Simulation summary

1. In6N5P [#8]: PBE lattice parameter a 13.58 Å, b 3.654 Å, c-axis lattice parameter 8.751 Å
2. ThSbTe [#129]: r²SCAN lattice parameter a 4.449 Å, c-axis lattice parameter 9.175 Å, density 8.802 g cm⁻³, mean nearest-neighbor separation 3.242 Å, minimum nearest-neighbour distance 3.146 Å
3. Cu2CdTiTe4 [I-42m], -0.5% uniaxial strain along [110]: PBE lattice parameter a 6.197 Å, c-axis lattice parameter 12.34 Å, density 5.591 g cm⁻³, mean nearest-neighbor separation 2.647 Å, shortest bond length from Cd to its first coordination sphere 2.865 Å, maximum first-shell bond length around cadmium 2.866 Å
4. B1 rubidium fluoride: PBEsol lattice parameter a 5.609 Å, density 3.933 g cm⁻³, mean nearest-neighbor separation 2.804 Å, mean separation ⟨d⟩ between fluorine and its 6 closest neighbors 2.804 Å; vs measured: a = 5.66 Å (rock-salt), density = 3.843 g/cm³ (rock salt, polycrystal)
5. HfSSe, 2D form, two monolayers in the same orientation, sulfur above sulfur: PBE+D3(BJ) lattice parameter a 3.663 Å, mean nearest-neighbor separation 2.582 Å, thickness between the outermost atoms 8.988 Å, spacing d between monolayer centers in the bilayer 5.953 Å
6. hR3-calcium disilicide: PBEsol lattice parameter a 3.810 Å, c-axis lattice parameter 15.67 Å, density 2.435 g cm⁻³, mean nearest-neighbor separation 2.622 Å; vs measured: a = 3.825, c = 15.882 Å (3-layer polytype, powder X-ray diffraction); CaSi2 (C12, R-3m): density = 2.5 g/cm³
7. MgBe2P2 [#164]: r²SCAN lattice parameter a 3.644 Å, c-axis lattice parameter 6.197 Å, density 2.430 g cm⁻³, mean nearest-neighbor separation 2.300 Å; vs measured: a = 3.65, c = 6.222 Å (Guinier X-ray powder diffraction)
8. TiSiC2 [#115]: PBEsol lattice parameter a 3.176 Å, c-axis lattice parameter 4.606 Å, density 3.572 g cm⁻³, mean nearest-neighbor separation 1.936 Å, shortest bond length from Si to its first coordination sphere 1.909 Å, maximum first-shell bond length around silicon 1.909 Å
9. body-centered cubic tantalum, P = 1.5 GPa: PBEsol lattice parameter a 3.274 Å, density 17.13 g cm⁻³, mean nearest-neighbor separation 2.835 Å, shortest bond length from Ta to its first coordination sphere 2.835 Å, maximum first-shell bond length around tantalum 2.835 Å, volume change -0.698 %; vs measured: Ta (Im-3m) at ambient pressure: a = 3.304 Å (X-ray powder diffraction); Ta (cubic, Im-3m) at ambient pressure: density = 16.6 g/cm³
10. RuIrNiAl3 [#99]: PBEsol lattice parameter a 2.976 Å, c-axis lattice parameter 8.660 Å, density 9.372 g cm⁻³, mean nearest-neighbor separation 2.530 Å
11. GaAl2N3 [#156], -3% (0001) biaxial strain: PBEsol lattice parameter a 3.032 Å, c-axis lattice parameter 7.751 Å, density 4.461 g cm⁻³, mean nearest-neighbor separation 1.875 Å, shortest bond length from Al to its first coordination sphere 1.866 Å, maximum first-shell bond length around aluminum 1.888 Å
12. zinc-blende boron phosphide [#216]: PBEsol lattice parameter a 4.520 Å, density 3.005 g cm⁻³, mean nearest-neighbor separation 1.957 Å, shortest bond length from B to its first coordination sphere 1.957 Å, maximum first-shell bond length around boron 1.957 Å; vs measured: a = 4.538 Å, density = 2.97 g/cm³ (cubic)
13. wurtzite CdTe [P63mc], at 6 GPa: r²SCAN lattice parameter a 4.450 Å, c-axis lattice parameter 7.343 Å, density 6.329 g cm⁻³, mean nearest-neighbor separation 2.735 Å, shortest bond length from Te to its first coordination sphere 2.735 Å, maximum first-shell bond length around tellurium 2.735 Å; vs measured: CdTe (hexagonal, P63mc) at ambient pressure: a = 4.57, c = 7.47 Å; CdTe (wurtzite, P63mc) at ambient pressure: density = 5.9 g/cm³ (300 K)
14. Be2MnCo [#225], substitutional ruthenium on the cobalt site, substituted fraction x = 1/8: PBEsol lattice parameter a 5.281 Å, average distance from the impurity site to the 8 nearest atoms 2.332 Å, ΔV_atom/V_atom 1.958 %
15. O3-NaScO2, P = 8 GPa: PBEsol lattice parameter a 3.091 Å, c-axis lattice parameter 15.69 Å, density 3.836 g cm⁻³, mean nearest-neighbor separation 2.156 Å, shortest bond length from Na to its first coordination sphere 2.343 Å, maximum first-shell bond length around sodium 2.343 Å; vs measured: NaScO2 (R-3m) at ambient pressure: a = 3.166, c = 16.27 Å (diffraction)
16. WAlN2 [#156]: r²SCAN lattice parameter a 2.976 Å, c-axis lattice parameter 5.770 Å, density 8.964 g cm⁻³, mean nearest-neighbor separation 1.894 Å
17. B2 cobalt aluminide [#221], P = 15 GPa: PBEsol lattice parameter a 2.760 Å, density 6.784 g cm⁻³, mean nearest-neighbor separation 2.390 Å, shortest bond length from Al to its first coordination sphere 2.390 Å, maximum first-shell bond length around aluminum 2.390 Å, volume change -6.497 %; vs measured: CoAl (B2, Pm-3m) at ambient pressure: a = 2.863 Å; CoAl (Pm-3m) at ambient pressure: density = 6.07 g/cm³ (pycnometric)
18. In2GaP3 [#156], substitutional magnesium on the indium site (site 2 of 2), substituted fraction x = 1/8: LDA lattice parameter a 3.998 Å, c-axis lattice parameter 9.931 Å, average distance from the impurity site to the 4 nearest atoms 2.464 Å, ΔV_atom/V_atom -0.630 %
19. ordered Hf0.5Ti0.5S2 [#164], -2% (0001) biaxial strain: r2SCAN+D3(BJ) lattice parameter a 3.452 Å, c-axis lattice parameter 11.63 Å, density 4.906 g cm⁻³, mean nearest-neighbor separation 2.463 Å, shortest bond length from Hf to its first coordination sphere 2.498 Å, maximum first-shell bond length around hafnium 2.498 Å
20. KO3Br [#160]: PBEsol lattice parameter a 5.927 Å, c-axis lattice parameter 8.209 Å, density 3.331 g cm⁻³, mean nearest-neighbor separation 1.915 Å; vs measured: a = 6.02, c = 8.16 Å (G0_7 type), density = 3.27 g/cm³
21. hexagonal close-packed lithium metal, uniaxially strained by -1.5% along [0001]: PBEsol (remark: doubtful: the k-mesh, or the interpolation on it, may be too coarse) lattice parameter a 3.042 Å, c-axis lattice parameter 5.001 Å, mean nearest-neighbor separation 3.042 Å, shortest bond length from Li to its first coordination sphere 3.042 Å, maximum first-shell bond length around lithium 3.056 Å, mean strain normal to the load axis 0.314 %; vs measured: unstrained Li (A3, P63/mmc): a = 3.1 Å (formed by spontaneous transformation at -195 C)
22. Ca2PI [R-3m]: PBEsol lattice parameter a 4.248 Å, c-axis lattice parameter 21.99 Å, density 3.451 g cm⁻³, mean nearest-neighbor separation 2.953 Å, mean separation ⟨d⟩ between phosphorus and its 6 closest neighbors 2.825 Å; vs measured: a = 4.31 Å
23. rock-salt lanthanum phosphide: PBEsol lattice parameter a 5.976 Å, density 5.288 g cm⁻³, mean nearest-neighbor separation 2.988 Å, mean separation ⟨d⟩ between lanthanum and its 6 closest neighbors 2.988 Å; vs measured: a = 6.02 Å (cubic), density = 5.22 g/cm³
24. full-Heusler CrCo2Al, substitutional manganese on the chromium site, substituted fraction x = 1/8: PBEsol lattice parameter a 5.635 Å, average distance from the impurity site to the 8 nearest atoms 2.461 Å, ΔV_atom/V_atom -0.069 %